{"compound": "LiZn3", "space_group": "P6_3/mmc", "method": "r²SCAN", "volumetric mass density [g/cm^3]": 6.12, "cohesive energy per atom [eV/atom]": 1.66, "DOS at EF [per eV per atom]": 0.223}
{"compound": "BaPd2As2", "space_group": "P4/nmm", "method": "r²SCAN", "magnetic moment [μ_B/atom]": 0.00}
{"compound": "KMgSb", "space_group": "P4/nmm", "method": "r²SCAN+rVV10", "volumetric mass density [g/cm^3]": 3.27, "energy above the convex hull of competing phases [meV atom⁻¹]": -128, "cohesive energy per atom [eV/atom]": 2.59}
{"compound": "Fe2RbSbTe2", "space_group": "Cmcm", "method": "PBE", "volumetric mass density [g/cm^3]": 5.15, "energy above the convex hull of competing phases [meV atom⁻¹]": 129, "cohesive energy per atom [eV/atom]": 3.26, "DOS at EF [per eV per atom]": 0.59}
{"compound": "NaP3Si2", "space_group": "Cc", "method": "r²SCAN+rVV10", "atomic volume [Å^3/atom]": 20.2}
{"compound": "rock-salt quicklime", "space_group": "Fm-3m", "system": "+2.4% biaxial strain in the (001) plane", "method": "PET-MAD-S 1.6 (machine-learned potential)", "atomic volume [Å^3/atom]": 14.3, "expt.": "unstrained CaO (Fm-3m): volume 13.97 Å³/atom (293 K, diffraction)"}
{"compound": "AlB2-type MgB2", "space_group": "P6/mmm", "system": "at 10 GPa", "method": "PET-OMat-S (machine-learned potential)", "lowest optical phonon frequency at Γ (imaginary shown as negative) [cm-1]": 359.2}
{"compound": "B1 barium telluride", "system": "-2% biaxial strain in the (001) plane", "method": "r²SCAN", "remark": "doubtful", "conduction-band effective mass [m_0]": 0.37}